YScO₂S(1 0 0) slab (space group P4mm), a half-occupied layer of YO termination above ScOS, from the bulk band edges
functional: r²SCAN
surface ionization energy: 4.53 eV

ordered BaTe₀.₇₅Se₀.₂₅ (space group Pmmm)
functional: r²SCAN+rVV10
average on-site force constant of Ba: 61 N/m
average on-site force constant of Te: 60 N/m
average on-site force constant of Se: 44 N/m

Ca₂MgPt₃Ga₄ (space group P-4m2)
functional: r²SCAN
Vzz(Ca): 2.02 ×10²¹ V/m²
quadrupole asymmetry parameter for calcium: 0.14
magnitude of the Ca quadrupole coupling constant: 2.00 MHz
maximum calcium nuclear quadrupole resonance (NQR) frequency: 0.427 MHz
Vzz(Mg): 0.52 ×10²¹ V/m²
quadrupole asymmetry parameter for magnesium: 0.00

Cu2ZnSnSe4 (space group I-42m)
functional: PET-MAD-S 1.6 (machine-learned potential)
E_form: -0.48 eV per atom
experimental value: Cu2ZnSnSe4 (I-4): formation enthalpy -0.5079 eV/atom (calorimetry of direct synthesis from the elements)